Measured properties

composition, source, volume of the conventional unit cell [Å³]
"DySnPd (Pnma, 12 atoms per cell, diffraction)", measured, 259.6
"KW3Cl9 (P-31m, Z = 2, 293 K, diffraction)", measured, 636.2
"Pd (fcc, Fm-3m, 4 atoms per cell, 293 K)", measured, 58.55
"Re (hcp, P63/mmc, 2 atoms per cell, X-ray diffraction)", measured, 29.43
"Hg3Te3SO12 (P-1, Z = 2, 291 K, diffraction)", measured, 588.1
"LaNi3B (Imma, Z = 4, X-ray diffraction)", measured, 294.3
"C11H8Br2 (P-1, 42 atoms per cell, 93 K, diffraction)", measured, 482.9
"ScSnPd2 (Fm-3m, 16 atoms per cell, powder X-ray diffraction)", measured, 275.8